We ran r2SCAN on monoclinic Mo2CoS4 in C2/c, no. 15 and found that its volume per atom is 16 Å3/atom. As measured, Mo2CoS4 (Cc) has a volume of 15.78 Å³/atom (diffraction).

When trigonal Ti9N8 in P-31m, no. 162 is calculated with r2SCAN, the heat of formation is -1.9 eV per atom.

We ran SCAN on rhombohedral BiCsS2 in R3m, no. 160 and found that its hole conductivity effective mass (directional harmonic mean) is 1.603 m_e.

When monoclinic NiBa3C4 in C2/m, no. 12 is calculated with r2SCAN, the bulk modulus K is 46 GPa.

When MoGa in P4/nmm is calculated with r2SCAN, the volume per atom is 15 Å3/atom.

When Ag2MgHfO4 in Pbcn is calculated with r2SCAN, the net spin moment is 0.0 Bohr magnetons per atom.

We ran N12 on BaMgAg2In in I-4m2 and found that its volume per atom is 26 Å3/atom.

When the (100) face of tetragonal IrCs2Cl4Br2 in I4/mmm, no. 139 (film 7.4 angstroms in thickness) is calculated with r2SCAN, the surface electron affinity is 6.1 eV.

We ran r2SCAN+rVV10 on monoclinic C14H10BrN3 in Cc, no. 9 and found that its principal EFG component V_zz at the Br site is 73.6 ×10²¹ V/m², its electric field gradient asymmetry η at the bromine nucleus is 0.06, its unsigned quadrupole coupling constant (QCC) of Br is 549 MHz and its highest NQR transition frequency for Br is 275 MHz.

We ran r2SCAN+rVV10 on Mg5MnSb4 in P3m1 and found that its abs(m_spin) on Mn (SOC) is 4.28 μB.

We ran r2SCAN+rVV10 on TaNb2N in Cmmm and found that its volume per atom is 15 Å3/atom.

When an Y dopant on an Al site complexed with a C dopant on an Al site in alpha-Al2O3 in R-3c, no. 167 is calculated with HSE06 (remark: the host may rearrange around C_Al–Y_Al(+3)), the (+3/+2) defect level above the top of the valence band is 0.18 eV and the (+3/+2) defect level below the bottom of the conduction band is 7.92 eV.